When Hf2CuGe2 (C2/m) is calculated with DFT (r2SCAN), the partial DOS of Hf 5d states at E_F per eV and Hf atom is 0.65, the partial DOS of Cu 3d states at E_F per eV and Cu atom is 0.12, the partial DOS of Ge 4s states at E_F per eV and Ge atom is 0.012 and the partial DOS of Ge 4p states at E_F per eV and Ge atom is 0.15.
When KTlSrCl6 (P-31c) is calculated with r²SCAN+rVV10, the E_form is -1.9 eV atom⁻¹.
We ran DFT (r2SCAN) on Nb2VRu3 (Pmma) and found that its volume-normalized absorption cross section of a small nanosphere in water (400–700 nm) is 7.2 μm²/μm³ and its volume-normalized absorption cross section of a small nanosphere in water (700–1350 nm) is 3.1 μm²/μm³.
We ran PET-OMat-S (machine-learned potential) on YSi2NbO8 (I-4m2) and found that its lowest zone-center optical phonon frequency (negative if imaginary) is 124.6 1/cm, its average κ_L at room temperature is 11.07 W/m·K, its κ_ph(300 K) perpendicular to the c axis is 9.827 W/m·K, its lattice contribution to the c-axis thermal conductivity at room temperature is 13.56 W/m·K and its direction-averaged lattice contribution to the thermal conductivity at room temperature with every element isotopically pure is 11.09 W/m·K.
We ran r²SCAN with spin–orbit coupling on electron carriers in TaRhGe (Pnma) (remark: The undoped crystal's own electrons and holes change the coefficient by 10 μV/K or more up to 10²⁰ per cm³ at 300 K, up to 10²¹ at 600 K and up to 10²¹ at 900 K, and the second set's often at heavier doping and lower temperature too. Those values, of which some even have their sign reversed, hang on the overlap, and on giving electrons and holes the same relaxation time. HSE06 gives these bands no gap) and found that its max. power factor/τ (T = 300 K) is 2.1 ×10¹⁰ W/(m K² s), its max. power factor/τ (T = 600 K) is 2.7 ×10¹⁰ W/(m K² s) and its max. power factor/τ (T = 900 K) is 2.5 ×10¹⁰ W/(m K² s).
We ran DFT (r2SCAN) on ordered Ba0.5Sr0.5PdAl2 (Amm2) (remark: metallic, and in good metals electrons carry most of the heat) and found that its electronic heat conductivity λ_e at room temperature by the Wiedemann–Franz–Lorenz law is 27 W/m·K, its bulk/shear modulus ratio is 1.78, its longitudinal sound velocity is 4.51 km s⁻¹, its shear-wave speed c_s is 2.55 km s⁻¹, its average sound speed v_avg is 2.84 km s⁻¹, its Debye temperature (Θ_D) is 295 K and its κ_ph,min is 0.65 W/m·K.
When MnGa2Br8 (C2/m) is calculated with r²SCAN+U+rVV10, the shortest Ga–Br bond length is 2.28 Å and the shortest Mn–Br bond length is 2.68 Å.
When holes in SrLa4ON4 (I4/m) is calculated with r²SCAN with spin–orbit coupling (remark: The undoped crystal's own electrons and holes change the coefficient by 10 μV/K or more up to 10¹⁸ per cm³ at 600 K and up to 10¹⁹ at 900 K, and the second set's often at heavier doping and lower temperature too. Those values, of which some even have their sign reversed, hang on the gap, and on giving electrons and holes the same relaxation time. r2SCAN usually makes a gap too narrow. HSE06 gives these bands a gap of 1.31 eV), the S (600 K, doping 1e+18 cm⁻³) is 669 uV/K, the S (600 K, doping 1e+19 cm⁻³) is 526 uV/K, the S (600 K, doping 1e+20 cm⁻³) is 329 uV/K and the S (600 K, doping 1e+21 cm⁻³) is 142 uV/K.
We ran PBEsol+DMFT on FeIr2Ge (Fm-3m) and found that its max. long-lived d moment (PM state) is 2.781 μB and its instantaneous d-shell moment (maximum over sites) is 2.918 μB.
When Tl2AgBiCl6 (Fm-3m) is calculated with PET-OMAD-S (machine-learned potential), the lowest zone-center optical phonon frequency (negative if imaginary) is -68.64 1/cm.
We ran r²SCAN+rVV10 on CaYAuTe3 (Cmcm) and found that its shortest Au–Te bond length is 2.74 Å, its shortest Y–Te bond length is 3.08 Å and its shortest Ca–Te bond length is 3.24 Å.
When Sn incorporated on the Ag sublattice in B11 TiAg (P4/nmm) (1 in every 16 substituted) is calculated with hybrid DFT (HSE06), the mean density of states in a window of roughly ±0.4 eV centred on E_F is 0.349 states/eV per atom.
We ran phonons alone in r²SCAN, at 300 K on YCoC2 (Amm2) and found that its electron λ_mfp (300 K, r2SCAN) is 5.4 nm.
When tungsten diboride (WB2) (Pnma) is calculated with DFT (r2SCAN), the K_0 is 289 GPa. In experiments on WB2 (P63/mmc), the bulk modulus is 349 GPa (powder, ultrasonic).
We ran DFT (r2SCAN) on V4SiSe4S4 (F-43m) and found that its one-dimensional rms displacement of V atoms at 0 K is 0.044 Å, its one-dimensional rms displacement of Si atoms at 0 K is 0.046 Å, its one-dimensional rms displacement of Se atoms at 0 K is 0.040 Å and its one-dimensional rms displacement of S atoms at 0 K is 0.050 Å.
When Ba2ErRuO6 (Fm-3m) (at 600 K) is calculated with DFT (r2SCAN), the lattice component of thermal conductivity (κ_l) is 3.5 W/m·K, the lattice thermal conductivity without isotope scattering is 3.5 W/m·K, the lattice thermal conductivity including grain-boundary scattering (100 nm grains) is 2.8 W/m·K, the phonon thermal diffusivity D_ph is 1.3 mm²/s, the heat capacity at constant volume (C_v) is 2.73 MJ/(m³ K) and the anharmonic linewidth/frequency (heat-capacity-weighted, %) is 4.0.
We ran DFT (r2SCAN) on CaPdP (Pmc2_1) and found that its λ at the reflectance dip is 600 nm and its reflectance at the dip is 45 %.
We ran r²SCAN+rVV10 on Ba2OTe (Cmcm) and found that its E_form is -2.4 eV atom⁻¹.
We ran DFT (r2SCAN) on a (110)-oriented TiGe2O6 surface (P4_2/mnm) and found that its surface energy per unit area is 0.9 J m⁻².
When LiGe2N3 (Cmc2_1) is calculated with DFT (r2SCAN), the VB1–VB2 splitting is 0.00 eV.
When Na3In2RhO6 (C2/m) is calculated with DFT (r2SCAN), the conduction-band effective mass is 0.40 mₑ.
When LaY2ScBi4 (P2/m) is calculated with hybrid DFT (HSE06), the calculated band-gap energy (incl. SOC) is 0.00 eV.
When Zr2B (R-3m) is calculated with DFT (r2SCAN), the E_form is -0.5 eV atom⁻¹.
We ran DFT (r2SCAN) on LTON (LaTiO2N) (Imma) and found that its density of states effective mass for electrons is 2.7 mₑ, its effective density of states at the conduction band edge at room temperature is 1.1e+20 cm^-3, its energy separation between the two lowest conduction bands is 0.00 eV, its m_h* is 1.1 mₑ, its density-of-states mass m_d* for holes is 1.9 mₑ and its VB effective density of states at room temperature is 6.4e+19 cm^-3.